First-principles data

L11 PtCu (space group R-3m, No. 166), under uniaxial strain of +3% in the [0001] direction by PBEsol (remark: without LO-TO splitting) => ω_max(Γ) 221 cm⁻¹
TaMoN (space group P4/nmm) by PBEsol (remark: without LO-TO splitting) => ω_max(Γ) 598 cm⁻¹
zinc-blende BeS (space group F-43m), +1.5% uniaxial strain along [111] by PBE (remark: without LO-TO splitting) => ω_max(Γ) 556 cm⁻¹
YCo2Si2 (space group I4/mmm, No. 139) by PET-OMAD-S (machine-learned potential) (remark: without LO-TO splitting) => ω_max(Γ) 415 cm⁻¹
LiSbTeO6 (space group P312, No. 149) by r2SCAN (remark: without LO-TO splitting) => ω_max(Γ) 681 cm⁻¹
PbAg2S2 (space group P-3m1, No. 164) by PBEsol (remark: without LO-TO splitting) => ω_max(Γ) 249 cm⁻¹
Ta2VMoC2 (space group P3m1, No. 156) by MACE-MPA-0 (machine-learned potential) (remark: without LO-TO splitting) => ω_max(Γ) 599 cm⁻¹
FeAsS (space group P21, No. 4) by r2SCAN (remark: without LO-TO splitting) => ω_max(Γ) 446 cm⁻¹
MgO (space group Fm-3m, No. 225), ε_biax = +2% in the (110) plane by PBEsol (remark: without LO-TO splitting) => ω_max(Γ) 378 cm⁻¹ [experiment: unstrained MgO (rocksalt, Fm-3m): highest zone-centre phonon = 396 cm⁻¹ (single crystal, 300 K, infrared spectroscopic ellipsometry)]
WMoRhAl5 (space group P4/mmm) by PET-OMat-S (machine-learned potential) (remark: without LO-TO splitting) => ω_max(Γ) 353 cm⁻¹
NaTlO2 (space group R-3m, No. 166), at a pressure of 3 GPa by PBEsol (remark: without LO-TO splitting) => ω_max(Γ) 435 cm⁻¹
rock-salt HfC (space group Fm-3m, No. 225) by PBEsol (remark: without LO-TO splitting) => ω_max(Γ) 450 cm⁻¹